At the DFT-r2SCAN level, ordered Sn0.25Si0.25Ge0.5 (#115) shows an atomic volume of 25 Å3/atom.
According to r2SCAN+rVV10, H4POCl (Cm) has an atomic volume of 13 Å3/atom.
According to DFT (LDA), YGaN2 (#122) has an atomic volume of 13 Å3/atom.
At the DFT-r2SCAN level, Lu2Mn2Si2C (#12) shows an atomic volume of 15 Å3/atom.
According to DFT-r2SCAN, CuTlIn3 (#129) has an atomic volume of 24 Å3/atom.
At the DFT-r2SCAN level, Lu6Co22P (#225) shows an atomic volume of 14 Å3/atom.
According to r2SCAN+rVV10, YP12I3 (#2) has an atomic volume of 26 Å3/atom.
According to r2SCAN+rVV10, Li5Tl3Br12 (#2) has an atomic volume of 26 Å3/atom.
According to DFT-r2SCAN, cubic zirconium(IV) oxide has an atomic volume of 11 Å3/atom. Experiment gives it a volume of 11.34 Å³/atom (diffraction).
At the DFT-r2SCAN level, BaScSb (#129) shows an atomic volume of 33 Å3/atom.
At the MEAM (force field) level, rock-salt titanium(III) nitride (-1% uniaxial deformation along [111]) shows an atomic volume of 9 Å3/atom. In the lab, unstrained TiN (Fm-3m) shows a volume of 9.49 Å³/atom (diffraction).
At the PET-OMAD-S (machine-learned potential) level, delta-tungsten mononitride (#187) shows an atomic volume of 10 Å3/atom. As measured, WN (P-6m2) has a volume of 10.23 Å³/atom (diffraction).
At the DFT-PBEsol level, palladium (#225) shows an atomic volume of 15 Å3/atom. Measurements on Pd (Fm-3m) find a volume of 14.71 Å³/atom (diffraction).
At the DFT-PBE level, ScRhZn2 (Fm-3m) shows an atomic volume of 16 Å3/atom.
According to DFT-r2SCAN, LaCuO2 (#12) has an atomic volume of 18 Å3/atom. In experiments on LaCuO2 (R-3m), the volume is 18.10 Å³/atom (diffraction).
At the PET-OMAD-S (machine-learned potential) level, AlB2-type yttrium diboride (P = 4 GPa) shows an atomic volume of 12 Å3/atom. When YB2 (P6/mmm) at ambient pressure is measured, the volume is 11.98 Å³/atom (diffraction).
At the DFT-r2SCAN level, radium carbonate (#160) shows an atomic volume of 16 Å3/atom.
At the r2SCAN+rVV10 level, BeSc2CS2 (R3m) shows an atomic volume of 15 Å3/atom.
According to PET-OMat-S (machine-learned potential), ordered In0.8Ga0.2P0.2As0.8 (#107) has an atomic volume of 23 Å3/atom.
At the r2SCAN+U level, CrVCl2F4 (#15) shows an atomic volume of 19 Å3/atom.
At the DFT-PBE level, argentic oxide (#221) shows an atomic volume of 14 Å3/atom. When AgO (C2/c) is measured, the volume is 13.33 Å³/atom (diffraction).
According to DFT-r2SCAN, Li2LaMg (#63) has an atomic volume of 26 Å3/atom.
At the DFT-r2SCAN level, NbSbO4 (#15) shows an atomic volume of 14 Å3/atom. Measurements on NbSbO4 (Pna21) find a volume of 13.47 Å³/atom (diffraction).
According to r2SCAN+U, orthorhombic EuCrO3 has an atomic volume of 11 Å3/atom.
According to DFT-r2SCAN, TlGaO2 (Ima2) has an atomic volume of 16 Å3/atom.
At the DFT-PBE level, wurtzite cadmium(II) telluride (#186) shows an atomic volume of 36 Å3/atom. Experiment gives CdTe (F-43m) a volume of 34.01 Å³/atom (diffraction).
At the DFT-r2SCAN level, body-centered cubic elemental sodium ((110) biaxial strain, ε = +1%) shows an atomic volume of 38 Å3/atom. In experiments on unstrained Na (Im-3m), the volume is 37.71 Å³/atom (5 K, diffraction).
At the r2SCAN+rVV10 level, Pb2InSe2I (#156) shows an atomic volume of 32 Å3/atom.
According to WC, TaMo2N3 (#189) has an atomic volume of 10 Å3/atom.
According to DFT-r2SCAN, yttrium(III) phosphide (#225) has an atomic volume of 23 Å3/atom. In the lab, it shows a volume of 22.69 Å³/atom (diffraction).
At the DFT-PBE level, YCuAs2 (#129) shows an atomic volume of 19 Å3/atom. As measured, it has a volume of 18.67 Å³/atom (293 K, diffraction).
According to PBE+D3, 1T-stannic sulfide ((0001) biaxial strain, ε = -1%) has an atomic volume of 23 Å3/atom.